DFT results

According to rVV10, C4S6 (P21/c) has a cell length a of 5.754 Å, a unit-cell edge length b of 6.689 Å, a lattice parameter c of 10.43 Å, a density of 2.091 g cm⁻³, a mean nearest-neighbour (NN) spacing of 1.637 Å and a lattice parameter β (conventional cell) of 108.0 °. Experimentally, it has a = 5.805 Å (293 K, X-ray diffraction, on the paper's own axes).
At the r2SCAN level, Ag2HgSnTeSe3 (Cm, no. 8) shows a shear modulus μ of 13 GPa and an elastic modulus of 35 GPa.
According to r2SCAN, ZrSnTe (I4/mmm, no. 139) has an optical absorption per unit volume of a small spherical particle in water between 400 and 700 nm of 11 μm²/μm³ and an optical absorption per unit volume of a small spherical particle in water between 700 and 1350 nm of 5.1 μm²/μm³.
According to r2SCAN+U shifted to the HSE06 gap, CrZrTiO6 (P42nm, no. 102) has a static refractive index n(0) of 2.53, an electronic dielectric constant of 6.41, a real refractive index (589 nm) of 3.09, a birefringence Δn at long wavelengths of 0.067, a birefringence (λ = 589 nm) of 0.329 and a direct optical absorption onset E_onset at 1 μm⁻¹ of 1.75 eV.
At the HSE06 level, O vacancy in monoclinic Y2O3 (C2/m) (site 4i at 0.03 0 0.66) (remark: further charges may be stable) shows a (−1/−2) CTL above the VBM of 5.45 eV and a (−1/−2) CTL below the CBM of 0.16 eV.
At the r2SCAN level, MgPt12In3 (P4/mmm) shows an interband imaginary permittivity ε″ at 3 eV of 14 and an interband imaginary permittivity ε″ at 5 eV of 6.6.
According to HSE06, Mn4As3P (Pmm2) has a theoretical E_gap of 0.00 eV.
According to r2SCAN+D3(BJ), SrThF6 (Fm-3m, no. 225) (remark: without LO-TO splitting) has an ω_max(Γ) of 564 cm^-1.
According to r2SCAN, K6FeSi8 (P-1) has a formation enthalpy of -0.04 eV per atom.
According to r2SCAN+U, orthorhombic PrNiO3 has an unscreened Drude plasma energy of 2.81 eV, an unscreened plasma energy (minimum over polarisation directions) of 2.71 eV, a solar-weighted absorptance of an optically thick sample of 71 %, a luminous transmittance T_lum for a 10 nm thin film of 75 %, a width of the hyperbolic frequency range of 0.00 eV and an avg. Im ε_inter for λ from 800 to 2500 nm of 6.3.
According to r2SCAN, Ca3Ni8Cu (R-3m, no. 166) has an orbital-resolved DOS at EF for Ca 3d (eV⁻¹ per Ca atom) of 0.15, an orbital-resolved DOS at EF for Ni 3d (eV⁻¹ per Ni atom) of 0.76 and an orbital-resolved DOS at EF for Cu 3d (eV⁻¹ per Cu atom) of 0.11.
At the r2SCAN+rVV10 level, K3CeY3Se8 (R-3m, no. 166) shows an EFG tensor eigenvalue Vzz for Y of 1.25 ×10²¹ V/m² and a ηQ(Y) of 0.28.